Within r2SCAN with spin-orbit coupling, TaSeS in Cm, No. 8 is found to have a r2SCAN mean spin splitting at E_F of 164 meV.
BaBeSe2 in C2/c, No. 15 was studied in r2SCAN+rVV10, where its heat of formation equals -1.61 eV/atom.
Within r2SCAN+rVV10, LaBi2O4Cl in P4/mmm, No. 123 is found to have a net magnetic moment μ of 0.00 μ_B/atom.
Within r2SCAN, LiBaYTe3 in Cmcm, No. 63 is found to have a heat of formation of -1.75 eV/atom.
Within GW (G₀W₀@PBE), rutile tin(IV) oxide in P4_2/mnm, No. 136 (-1% biaxial strain in the (001) plane) is found to have a calculated VBM–CBM gap of 2.45 eV. Experimentally, unstrained SnO2 (P42/mnm) has a band gap of 3.5 eV (approximate).
Within PBE, Ti5ZnSb3 in P63/mcm is found to have an average volume per atom of 17.9 Å³ per atom.
Within PBEsol, LiMgGe in F-43m is found to have a density of 2.82 g/cm^3 and a total DOS at the Fermi energy of 0.55 per eV per atom.
Within r2SCAN, LiMgRu4Si2 in P4/mmm is found to have a density of 8.12 g/cm^3, a cohesive energy E_c of 5.07 eV/atom and a total DOS at the Fermi energy of 0.84 per eV per atom.
CsCl-type cobalt monoaluminide was studied in PBEsol, where its c44 equals 152.2 GPa, its ν (Hill average) equals 0.246, its polycrystalline longitudinal elastic wave velocity v_l equals 7.453 km s⁻¹, its v_t (polycrystal) equals 4.326 km s⁻¹ and its Debye temperature Θ_D from the average sound velocity equals 637.8 K. When it is measured, the Debye temperature is 630 K (calorimetric, adiabatic low-temperature calorimetry).
TlTaSe2 in P-6m2, No. 187 was studied in r2SCAN+rVV10, where its heat of formation equals -0.76 eV/atom.
An atomically thin sheet of BiSb5Te9 in Cm, No. 8 (1 layer) was studied in PET-OMat-S+D3(BJ) (machine-learned potential), where its cleaving energy equals 0.38 J/m².
Within r2SCAN, La3RuIr2Sn3 in P-62m, No. 189 is found to have a net magnetic moment μ of 0.00 μ_B/atom.